{"formula": "GaRuSr2N", "sg": "P4/mmm", "xc": "HSE06 hybrid DFT", "calculated band gap [eV]": 0.00}
{"formula": "Au4Zr", "sg": "I4/m", "case": "-1% (001) biaxial strain", "xc": "HSEsol+SOC", "calculated band gap [eV]": 0.00}
{"formula": "MgCs2Br4", "sg": "I4/mmm", "xc": "HSE06 hybrid DFT", "calculated band gap [eV]": 5.00}
{"formula": "Al2B3N3Sb2", "sg": "R3m", "xc": "vdW-DF2", "calculated band gap [eV]": 0.00}
{"formula": "scheelite-type strontium molybdate", "xc": "PBE0", "calculated band gap [eV]": 6.19}
{"formula": "C7H7ClO4", "sg": "P-1", "xc": "r²SCAN+rVV10", "calculated band gap [eV]": 2.84}
{"formula": "AgLi2SbSe4", "sg": "I-4", "xc": "HSE06 hybrid DFT", "calculated band gap [eV]": 1.79}
{"formula": "RuNi2Cu", "sg": "P-6m2", "case": "(11-20) surface, 6.4 Å film", "xc": "HSE06 hybrid DFT", "calculated band gap [eV]": 0.00}
{"formula": "lithium bismuthate", "sg": "R3c", "case": "cell parameters taken from LiNbO3", "experiment": "unstrained LiBiO3 (Pccn): optical gap 1.8 eV (diffuse reflectance)", "xc": "GW (G₀W₀@PBEsol)", "calculated band gap [eV]": 1.97}
{"formula": "NaLiSnTeO6", "sg": "R3", "xc": "r2SCAN meta-GGA", "calculated band gap [eV]": 3.46}
{"formula": "Mo2Ag3CuTe8", "sg": "F222", "xc": "HSE06 hybrid DFT", "calculated band gap [eV]": 0.46}
{"formula": "Ta2MoS8", "sg": "Pban", "xc": "rev-vdW-DF2", "calculated band gap [eV]": 0.47}
{"formula": "NbMo3S4Se4", "sg": "P-6m2", "xc": "HSE06+D3(BJ)", "calculated band gap [eV]": 0.00}
{"formula": "AlAuCu", "sg": "Ama2", "xc": "r2SCAN meta-GGA", "calculated band gap [eV]": 0.00}
{"formula": "In3Al3As5Sb", "sg": "P3m1", "xc": "r2SCAN meta-GGA", "calculated band gap [eV]": 0.00}
{"formula": "ZnMg4Se5", "sg": "R3m", "xc": "GW (G₀W₀@r²SCAN)", "calculated band gap [eV]": 3.64}
{"formula": "UTl3Se4", "sg": "P2/c", "xc": "r²SCAN+rVV10", "calculated band gap [eV]": 0.73}
{"formula": "AlZnHgSc", "sg": "F-43m", "xc": "HSE06 hybrid DFT", "calculated band gap [eV]": 0.00}
{"formula": "Cu2ScMg", "sg": "Fm-3m", "case": "(110)-oriented surface, 6.7 Å thick film", "xc": "r2SCAN meta-GGA", "calculated band gap [eV]": 0.00}
{"formula": "MgCd3Te4", "sg": "P-43m", "xc": "GW (G₀W₀@r²SCAN)", "calculated band gap [eV]": 2.32}
{"formula": "Mo4S7Te", "sg": "R3m", "xc": "HISS", "remark": "doubtful: the run may have ended in a false, metastable or unconverged electronic or spin state", "calculated band gap [eV]": 0.00}
{"formula": "zinc molybdate", "sg": "I4_1/a", "experiment": "ZnMoO4 (P2/c): optical gap 3.17 eV (at an unstated temperature, by optical absorption, on a powder of microcrystals)", "xc": "HSE06 hybrid DFT", "calculated band gap [eV]": 3.01}
{"formula": "Ca4Pd4Sn3", "sg": "C2/c", "xc": "r2SCAN meta-GGA", "calculated band gap [eV]": 0.00}
{"formula": "Ga3InN2As2", "sg": "P3m1", "xc": "TASK", "calculated band gap [eV]": 0.00}
{"formula": "MgCa2Ba", "sg": "P4/mmm", "case": "(110)-oriented surface, 11.1 Å thick film", "xc": "HSE06 hybrid DFT", "calculated band gap [eV]": 0.00}
{"formula": "Cd4TeSe3", "sg": "Pmm2", "xc": "GW (G₀W₀@r²SCAN)", "calculated band gap [eV]": 1.50}
{"formula": "ZnMn3O13P3", "sg": "P2_1/m", "xc": "HSE06 hybrid DFT", "calculated band gap [eV]": 2.44}
{"formula": "SnZn2Pt9", "sg": "P4/mmm", "xc": "HSE06 hybrid DFT", "calculated band gap [eV]": 0.00}
{"formula": "HfBiSe", "sg": "P3m1", "xc": "r²SCAN+rVV10", "calculated band gap [eV]": 0.00}
{"formula": "Cd3Pt(OH)6F2", "sg": "C2/m", "xc": "HSE06 hybrid DFT", "calculated band gap [eV]": 3.34}
{"formula": "Cs2KHfOF5", "sg": "I4mm", "xc": "HSE06 hybrid DFT", "calculated band gap [eV]": 6.38}
{"formula": "Ni6TiP4", "sg": "P-6m2", "xc": "HSE06 hybrid DFT", "calculated band gap [eV]": 0.00}